Calculated properties

We ran SOGGA on La4CoPd (P2/m) and found that its theoretical energy gap is 0.00 eV. When Ti$_{2}$TaGaC$_{2}$ (P6$_{3}$/mmc) is calculated with r2SCAN meta-GGA, the modulus of rigidity (G) is 130 GPa, the elastic modulus (E) is 316 GPa, the transverse contraction ratio is 0.22, the D$_{calc}$ is 8.03 g/cm^3, the B is 184 GPa and the universal anisotropy is 0.06. We ran RPA on zvyagintsevite (Pd$_{3}$Pb) (at the r2SCAN geometry) and found that its formation energy is -0.36 eV per atom. Experimentally, it has a formation enthalpy of -118.4 kJ/mol (high-temperature direct synthesis calorimetry). We ran r2SCAN meta-GGA on Ba2Pd6Sb (C2/m) and found that its number of electrons in occupied 5p states per Ba atom is 6.0, its DOS-weighted average of E − E$_{F}$ over occupied Ba 5p states is -13.20 eV, its number of electrons in occupied 4d states per Pd atom is 9.5, its DOS-weighted average of E − E$_{F}$ over occupied Pd 4d states is -2.59 eV, its number of electrons in occupied 5s states per Sb atom is 1.6 and its DOS-weighted average of E − E$_{F}$ over occupied Sb 5s states is -9.95 eV. When NbNi$_{2}$S$_{3}$ (P2$_{1}$/m) is calculated with r²SCAN+rVV10, the unscreened Drude plasma energy is 1.89 eV, the minimum unscreened plasma energy over polarizations is 0.91 eV, the lowest plasmon energy ħω_pl is 4.77 eV, the spectral width of the transmission window above the plasmon is 0.00 eV, the solar absorptance of an opaque sample is 61 % and the VLT (10 nm film) is 34 %. When YRuRhGa2 (I-4m2) is calculated with r2SCAN meta-GGA, the lightness in the CIE L*a*b* color space is 78, the a* value is -2, the colour coordinate b* is 9 and the chroma C* is 9. We ran HSE06 hybrid DFT on LiBa$_{3}$LuSi$_{2}$N$_{6}$ (Cc) and found that its theoretical minimum direct band gap is 2.93 eV. When ScCu6Zn6 (Immm) is calculated with r2SCAN meta-GGA, the N(E$_{F}$) is 0.43 per eV per atom. We ran r2SCAN meta-GGA on La$_{5}$FePb$_{3}$ (P6$_{3}$/mcm) and found that its maximum ρλ over the transport axes is 111 ×10⁻¹⁶ Ω m² and its transport spin polarization P$_{t}$ is -66 %. We ran r²SCAN with spin–orbit coupling on Cs2UO4 (I4/mmm) and found that its Seebeck coefficient S of the undoped material at 900 K is 761 uV/K. When quadruple perovskite CaCu$_{3}$Mn$_{4}$O$_{12}$ (double counting: following, kelvin: 600) is calculated with PBEsol+DMFT at 600 K, paramagnetic, the DMFT spectral gap in the paramagnetic state is 1.4 eV, the largest dynamically screened local magnetic moment along a single axis in the paramagnetic phase (DMFT) is 2.90 μB and the largest DMFT instantaneous on-site magnetic moment (z component) is 3.12 μB. When PbS$_{3}$ (P2$_{1}$/m) is calculated with r²SCAN and r²SCAN+rVV10, the static dielectric constant κ is 24.7. When CsMg$_{4}$PAs$_{2}$ (P4/mmm) (-2% (100) biaxial strain) is calculated with DFT-LDA, the lowest optical-branch frequency at the BZ center (negative for an imaginary mode) is 53.69 cm-1. We ran HSE06 hybrid DFT on Y$_{3}$Au$_{3}$Bi$_{4}$ (I$\bar{4}$3d) and found that its theoretical minimum direct band gap is 0.91 eV, its theoretical SOC-corrected band gap is 0.54 eV and its theoretical E$_{g}$^dir (with SOC) is 0.68 eV. When V$_{4}$SnC$_{2}$S (P$\bar{6}$m2) is calculated with r2SCAN meta-GGA, the maximum sphere-projected spin moment is 0.65 μB. We ran r2SCAN meta-GGA on a neutral silicon vacancy (V$_{\mathrm{Si}}$) in Y$_{2}$Ni$_{3}$Si$_{5}$ (Ibam) (8g (0, 0.24, 0.25), silicon-rich growth) and found that its unrelaxed E$_{form}$ is 1.81 eV and its total moment difference (final − initial) is 0.0 μB. When Na$_{2}$PtS$_{2}$ (Immm) is calculated with DFT (PBEsol), the static dielectric constant κ is 14.3. We ran HSE06 hybrid DFT on the (10$\bar{1}$1) surface of LiMg$_{4}$Ru$_{2}$H$_{13}$ (P6$_{3}$/mmc) (MgH-terminated, with MgH$_{3}$ beneath, from the bulk band edges) and found that its surface ionization energy is 6.36 eV. When SrZnSi (P63/mmc) is calculated with BEEF-vdW (remark: without LO-TO splitting), the ω$_{max}$(Γ) is 281 cm-1. We ran r²SCAN+rVV10 with HSE06 band edges on selenium on the zinc site (Se$_{\mathrm{Zn}}$) in Zn$_{2}$TeSe (P3m1) (Wyck. 1b, frac. coords. 1/3 2/3 0.47) (remark: further charges may be stable) and found that its E$_{ZPL}$ (hole capture, initial charge -2) is 0.90 eV, its structural relaxation energy after a defect of charge -2 captures a hole is 0.16 eV, its mean phonon energy ħω for hole capture at q = -2 is 19 meV, its lower limit of the Huang-Rhys parameter for hole capture at q = -2 is 8.8, its classical hole capture barrier (q = -2) is 0.84 eV and its PL band maximum ħω_max for radiative capture of a VBM hole in charge state -2 is 0.74 eV. We ran r2SCAN meta-GGA on HfNiCu (Cmmm) and found that its zz component of the Ni electric-field-gradient tensor in its principal axis system is -4.58 ×10²¹ V/m², its nickel electric field gradient (EFG) asymmetry parameter is 0.41, its magnitude of e²qQ/h at the Ni site is 18.0 MHz, its highest nuclear quadrupole resonance frequency of nickel is 9.23 MHz, its zz component of the Cu electric-field-gradient tensor in its principal axis system is -0.80 ×10²¹ V/m² and its copper electric field gradient (EFG) asymmetry parameter is 0.14. We ran r²SCAN+rVV10 on Ag$_{2}$HgSiTe$_{2}$Se$_{2}$ (Fmm2) and found that its bulk elastic modulus is 49 GPa. When Sc$_{2}$InGa (Pmma) is calculated with r2SCAN meta-GGA, the maximum ρλ over the transport axes is 51.4 ×10⁻¹⁶ Ω m². When EuCrH5 (Pnma) is calculated with r2SCAN meta-GGA, the atomic volume is 9.3 Å^3/atom. We ran HSE06 hybrid DFT on Sr$_{2}$SnVO$_{6}$ (P2$_{1}$/c) and found that its theoretical energy gap is 2.77 eV. We ran r²SCAN+U on Mn5O8 (C2/m) and found that its modulus of rigidity (G) is 60 GPa and its elastic modulus (E) is 161 GPa. We ran r2SCAN meta-GGA on Mg$_{8}$ZnGa$_{2}$ (Immm) and found that its Zn-3d N(E$_{F}$) per eV per Zn atom is 0.006, its Ga-4s N(E$_{F}$) per eV per Ga atom is 0.049 and its Ga-4p N(E$_{F}$) per eV per Ga atom is 0.45. We ran r²SCAN+rVV10 on the (110) surface of cesium silver bismuth chloride double perovskite and found that its surface formation energy is 0.29 J m-2. When C13H14BrNO2S2 (P-1) is calculated with HSE06 hybrid DFT, the theoretical minimum direct band gap is 3.02 eV and the theoretical SOC-corrected band gap is 3.01 eV. We ran HSE06 hybrid DFT on La$_{2}$YO$_{3}$ (P$\bar{3}$m1) (-2.4% (0001) biaxial strain) and found that its lowest optical-branch frequency at the BZ center (negative for an imaginary mode) is 101.5 cm-1. When Ru$_{4}$Rh$_{3}$Pt$_{2}$ (C2/m) is calculated with r2SCAN meta-GGA, the Ru-4d N(E$_{F}$) per eV per Ru atom is 0.99, the Rh-4d N(E$_{F}$) per eV per Rh atom is 0.92 and the Pt-5d N(E$_{F}$) per eV per Pt atom is 0.59. We ran r2SCAN meta-GGA on TiIr$_{5}$ (Cmmm) and found that its atomic volume is 14.4 Å^3/atom.